Crystal  Symmetry  System  Method  Result  experiment
orthorhombic Gd2B3  #63  -  r2SCAN  maximum local magnetic moment 7.20 μB; J_s 2.36 T; absolute spin polarisation at the Fermi level 21 %; energy change from FM to the most stable non-FM ordering 0.0 meV per magnetic atom  -
Mg2PI  R-3m  -  LDA  lowest q = 0 optical phonon frequency ν_opt (minus sign if imaginary) 23.66 1/cm  -
orthorhombic K2CrOF5  #63  -  r²SCAN+U fit to orders, Monte Carlo  antiferromagnetic ordering temperature T_N by total-energy mapping 1 K  -
tetragonal EuRh4SbAs2  #123  -  r2SCAN  ΔH_f -0.73 eV atom⁻¹  -
3R-AgInO2  -  biaxial ε_∥ = +1%, (0001) plane  PBEsol  B_0 119 GPa  -
anatase-type ZrO2  -  -  PBEsol  B_0 184 GPa  ZrO2 (P21/c): bulk modulus 187 GPa (single crystal, average of single-crystal elastic constants from Brillouin scattering)
tetragonal NaZnSb  #129  -  HSE06  theoretical min. direct gap 0.10 eV  -
cubic Ni3AgN  #221  -  r2SCAN  maximum local magnetic moment 0.37 μB; J_s 0.26 T; absolute spin polarisation at the Fermi level 54 %; energy change from FM to the most stable non-FM ordering 13 meV per magnetic atom  -
monoclinic Ho2ZnTiO6  #14  -  PBEsol  density 8.02 g/cc  -
trigonal Ag2ZrBr6  #162  -  DD-r²SCANH with spin-orbit coupling  smallest vertical gap relative to the band gap E_g, both from DD-r2SCANH 0.22 eV  -
θ-Al2O3  -  -  r²SCAN0  theoretical E_gap 8.05 eV  band gap 7.4 eV (θ)
KLiHfS3  Cmcm  -  the Bethe-Salpeter equation (on r²SCAN's bands)  lowest singlet exciton binding energy from the Bethe–Salpeter equation 0.382 eV; splitting between the lowest singlet and the lowest bright exciton 0.000 meV; energy of the first non-dark singlet exciton relative to the lowest singlet 0.000 meV; total oscillator strength per unit volume of the lowest-energy bright exciton 0.97 per nm³; oscillator strength of the first bright exciton along its strongest polarization direction 2.9 per nm³  -
rhombohedral Ag3TeSe3Cl  #160  -  r²SCAN+rVV10  ΔH_f -0.20 eV atom⁻¹  -
tetragonal LiMgPS4  #82  -  r²SCAN+rVV10  density 2.02 g/cc; energy relative to competing phases 36 meV/atom; cohesive energy 3.73 eV atom⁻¹  -
rhombohedral ZrNbMoC2  #160  -  LDA  volume per atom 12.7 Å3/atom  -
tetragonal NbIr  #123  -  r2SCAN  B_0 276 GPa  bulk modulus 301 GPa (CuAu type)